Simulation summary

InSiY2 [Amm2, orthorhombic] was studied in GGA-PBEsol, where its resistivity ρ at 300 K equals 35.1 μΩ·cm.

CNTiZr [R3m, rhombohedral] was studied in r²SCAN, where its calculated electronic band gap equals 0.00 eV.

In experiments on BiIn (P4/nmm), the volume is 29.88 Å³/atom (diffraction). BiIn [I41md, tetragonal] was studied in r²SCAN, where its volume per atom equals 31.1 Å³ per atom.

Within r²SCAN+rVV10, Br6RbTl5 [C2/m, monoclinic] is found to have an elastic constant C46 of 9.5 GPa.

Within r²SCAN+rVV10 with HSE06 band edges, a Cr dopant on a Cd site in ordered Hg0.25Cd0.75S [P-43m, cubic] is found to have a (2+/+) level relative to the valence band maximum of 0.40 eV, a (2+/+) level's depth below the conduction band minimum of 1.26 eV, a (+/0) level relative to the valence band maximum of 1.05 eV and a (+/0) level's depth below the conduction band minimum of 0.61 eV.

an orthorhombic perovskite CdF3K(010) slab (KF termination above F, from the bulk band edges) was studied in HSE06, where its valence band maximum below the vacuum level equals 7.29 eV.

Cu(111) on BaWO4(001) (scheelite structure) was studied in r²SCAN+rVV10 (remark: this method failed a lab check: a work of adhesion's change between two substrates), where its reversible work per unit area to separate the interface into two free surfaces equals 0.58 J/m2, its adhesion energy Wad (capped at twice the metal's surface energy) equals 0.58 J/m2 and its θc equals 133 degrees.

melt-quenched amorphous B-C-N-H (17 at.% C, 15 at.% N and 8 at.% H, balance B, ρ = 2.468 g/cm³) was studied in r²SCAN+rVV10 (remark: a learned potential made the glass), where its cv (harmonic, 500 K) equals 1.55 J/g·K and its cv (harmonic, 600 K) equals 1.72 J/g·K.

As measured, CsHoSe3Zn (Cmcm) has a density of 5.604 g/cm³ (orthorhombic, 153 K, calculated from lattice parameters). Within r²SCAN+rVV10, CsHoSe3Zn [Cmcm, orthorhombic] (remark: 4f levels left out) is found to have an energy above hull (E_hull) of 0.0 meV per atom and a volumetric mass density of 5.67 g/cm^3.

Within r²SCAN+U, AgCl6Mn2 [P-31m, trigonal] is found to have a bandwidth of hyperbolic dispersion of 0.00 eV and an interband ε2 averaged over 800–2500 nm of 3.5.

Within r²SCAN, against HSE06's band edges, the F interstitial in zircon-type BO4Ta is found to have a donor CTL below the CB minimum of 3.23 eV, an acceptor ionization energy of 1.98 eV and a deepest defect level measured from the nearest band edge of 1.98 eV.

In experiments on BiVO4 (Pbcn), the volume is 13.46 Å³/atom (diffraction). BiVO4 [Pbcn] was studied in GGA-PBEsol, where its volume per atom equals 13.1 Å³ per atom.

FNb3O7 [Cm, monoclinic] was studied in r²SCAN shifted to the HSE06 gap, where its static refractive index n(0) equals 2.18, its high-frequency dielectric constant ε∞ equals 4.74, its real refractive index (589 nm) equals 2.24, its birefringence Δn at long wavelengths equals 0.248, its 589 nm birefringence equals 0.279 and its Abbe number equals 26.

Within r²SCAN+rVV10, melt-quenched amorphous Hf0.39Al0.36Ti0.25O1.82 (remark: a learned potential made the glass) is found to have a specific mass of 6.28 g/cm^3.

Within SevenNet-0 (machine-learned potential), CdPb2S3 [I4/mmm, tetragonal] (+1% isotropic strain within the (110) plane) is found to have an elastic strain energy of 1.395 meV per atom and a mean in-plane stress σ∥ (positive = tensile) of 0.841 GPa.

Within rigid-ion Morse (force field), pseudowollastonite-type O3SiSr (-0.8% isotropic strain within the (100) plane) is found to have a lowest q = 0 optical phonon frequency ν_opt (minus sign if imaginary) of 67.15 cm^-1.

Holes in AsCa [P-62m, hexagonal] was studied in HSE06 with spin–orbit coupling, where its S (900 K, doping 1e+18 cm⁻³) equals -190 μV/K, its S (900 K, doping 1e+19 cm⁻³) equals -75 μV/K, its S (900 K, doping 1e+20 cm⁻³) equals 175 μV/K and its S (900 K, doping 1e+21 cm⁻³) equals 76 μV/K.

Within r²SCAN, BaCr4S7 [P21/c] is found to have an average Ba Bader charge of 1.57 e, an average Cr Bader charge of 1.39 e and an average S Bader charge of -1.02 e.

Sn on the Y site in F7SnY [P21/c, monoclinic] was studied in r²SCAN with HSE06 band edges, where its N_unpaired (q = +1) equals 0.00, its N_unpaired (q = 0) equals 1 and its N_unpaired (q = -1) equals 0.00.

MgAg6Zn5 [Cmmm] was studied in r²SCAN, where its mean atoms-in-molecules (AIM) basin volume for Mg equals 5.8 Å3, its mean atoms-in-molecules (AIM) basin volume for Ag equals 19.3 Å3 and its mean atoms-in-molecules (AIM) basin volume for Zn equals 13.7 Å3.

Ta(110)/Li-terminated LiAlO2(101) (γ-LiAlO2 type) was studied in r²SCAN+rVV10, where its equilibrium interface separation deq equals 1.95 Å.

Within r²SCAN, WMo3 [R-3m] is found to have a DOS(EF) of 0.50 per eV per atom.

Within r²SCAN, FeNi4Cu3 [I4/mmm] is found to have a Fe 3d contribution to N(EF) in states per eV per Fe atom of 0.43, a Ni 3d contribution to N(EF) in states per eV per Ni atom of 0.69 and a Cu 3d contribution to N(EF) in states per eV per Cu atom of 0.21.

an Al9Cu2Sr(100) slab [I41/amd, tetragonal] was studied in r²SCAN, where its workfunction equals 3.43 eV.